Fe₂CuAl₃ (P4/mmm, No. 123), -0.75% axial strain in the [110] direction | r2SCAN | lowest optical phonon at the zone centre (negative if imaginary) 153.4 cm⁻¹
rhombohedral molybdenum disulfide, [1-100]–[0001] shear strain: +3.6% | rVV10 | lowest optical phonon at the zone centre (negative if imaginary) 268.0 cm⁻¹
Cu₃AsS₄ (P-43m, No. 215), P = 0.5 GPa | LDA | lowest optical phonon at the zone centre (negative if imaginary) 79.86 cm⁻¹
Fe₃Co₄Ge (P4/mmm, No. 123), P = 8 GPa | SevenNet-l3i5 (machine-learned potential) | lowest optical phonon at the zone centre (negative if imaginary) -90.94 cm⁻¹
magnesium metasilicate (MgSiO₃) (R32, No. 155) | PBEsol | lowest optical phonon at the zone centre (negative if imaginary) 217.3 cm⁻¹ | mean electronic relative permittivity 3.307 | mean lattice thermal conductivity at 300 K 16.65 W/(m K) | lattice thermal conductivity across the c axis at 300 K 14.90 W/(m K) | lattice thermal conductivity along the c axis at 300 K 20.15 W/(m K) | mean lattice thermal conductivity at 300 K with a single isotope of each element 16.84 W/(m K) [experiment: MgSiO3 (Pbca): electronic permittivity = 2.69 (along b, 60 K, polarised infrared reflectance); MgSiO3 (enstatite, Pbca): thermal conductivity = 4.5 W/(m K) (298 K, average of literature measurements, mostly 20-35 C), thermal conductivity = 4.34 W/(m K) (293 K)]
K₂AgSbO₄ (I-4, No. 82) | PBEsol | lowest optical phonon at the zone centre (negative if imaginary) -44.43 cm⁻¹
CoAl₂ (Fm-3m, No. 225) | LDA | lowest optical phonon at the zone centre (negative if imaginary) 287.9 cm⁻¹
Sn2Ge2S3Se (Cm), +2% biaxial strain in the (001) plane, other dimensions held | PBEsol | lowest optical phonon at the zone centre (negative if imaginary) 48.35 cm⁻¹
HfTiMoCo (P4mm, No. 99) | MACE-MPA-0 (machine-learned potential) | lowest optical phonon at the zone centre (negative if imaginary) 84.27 cm⁻¹
Ba₄ZnCuO₆ (C2/m, No. 12) | PET-OMat-S (machine-learned potential) | lowest optical phonon at the zone centre (negative if imaginary) 75.60 cm⁻¹
Ca₃SeC₃ (P-6m2, No. 187) | rev-vdW-DF2 | lowest optical phonon at the zone centre (negative if imaginary) 74.83 cm⁻¹
YScGa₂N₄ (P4mm, No. 99), cell parameters taken from YScIn₂N₄ | LC-ωPBE (remark: doubtful: this method may have relaxed the cell to another structure than the given one) | lowest optical phonon at the zone centre (negative if imaginary) -281.9 cm⁻¹
roquesite (copper indium sulfide), (001)-plane biaxial strain: +3%, cell clamped out of plane | HSE06 | lowest optical phonon at the zone centre (negative if imaginary) 68.09 cm⁻¹
BaFeTeO₆ (P312, No. 149) | SevenNet-l3i5 (machine-learned potential) | lowest optical phonon at the zone centre (negative if imaginary) 81.66 cm⁻¹
GeSSe (P-3m1, No. 164), cell parameters taken from HfSSe | r²SCAN+rVV10 | lowest optical phonon at the zone centre (negative if imaginary) 22.41 cm⁻¹
LiCuSc₂Se₄ (I-42m, No. 121) | HSE12 | lowest optical phonon at the zone centre (negative if imaginary) 61.11 cm⁻¹
ScNb₂Mn₃ (P4/mmm, No. 123) | HSE12s (remark: doubtful: the run may have ended in a false, metastable or unconverged electronic or spin state) | lowest optical phonon at the zone centre (negative if imaginary) -76.89 cm⁻¹
ordered Hf₀.₇₅Ti₀.₂₅S₂ (C2/m, No. 12) | PET-OMAD-S (machine-learned potential) | lowest optical phonon at the zone centre (negative if imaginary) 48.47 cm⁻¹ | mean lattice thermal conductivity at 300 K 2.649 W/(m K) | mean lattice thermal conductivity at 300 K with a single isotope of each element 2.656 W/(m K)
CsTbS₂ (P6₃/mmc, No. 194) | SevenNet-l3i5 (machine-learned potential) | lowest optical phonon at the zone centre (negative if imaginary) 32.07 cm⁻¹
Mg2SnS3O (Cm), +5.4% shear strain between [001] and [010] | r2SCAN | lowest optical phonon at the zone centre (negative if imaginary) 85.00 cm⁻¹
SrAg₂O₂ (P-3m1, No. 164) | PBEsol | lowest optical phonon at the zone centre (negative if imaginary) 63.43 cm⁻¹
K₂HgSe₂ (I4/mmm, No. 139) | PET-OMat-S (machine-learned potential) | lowest optical phonon at the zone centre (negative if imaginary) 11.57 cm⁻¹
TaW₂N₃ (P6₃mc, No. 186) | MACE-MPA-0 (machine-learned potential) | lowest optical phonon at the zone centre (negative if imaginary) 30.70 cm⁻¹
BaLi₂AgZn (I4mm, No. 107) | HSE06 | lowest optical phonon at the zone centre (negative if imaginary) 73.08 cm⁻¹